According to r2SCAN, Ru2AgCuNi2 (space group Pm) (remark: doubtful: it includes the strain energy of another functional's geometry) has an enthalpy of mixing ΔH_mix from the Amm2 end members Ru2AgCu3 and Ru2AgNi3 of 2.409 meV/atom.
According to r2SCAN, beta-LiGaO2 has a high-frequency relative permittivity of 3.11, an ε_ion of 3.53, an index of refraction of 1.76, a birefringence δ of 0.032, a normal-incidence reflectance below the band gap of 0.076 and an electronic part of the polarisability (αel) of 4.23 Å³ per formula unit. In the lab, it shows an electronic permittivity of 3.03 (along a, by spectroscopic ellipsometry) and a refractive index of 1.7578 (single crystal, at 660 nm, middle principal value).